rock salt yttrium monoselenide [Fm-3m, cubic] by PBEsol => bulk modulus 87 GPa [expt.: bulk modulus 82 GPa (powder, high-pressure energy-dispersive XRD)]